The first ionization energy is 801 kJ/mol for boron, 573 kJ/mol for dysprosium, 597 kJ/mol for thulium, 865 kJ/mol for iridium, 812 kJ/mol for polonium and 2081 kJ/mol for neon.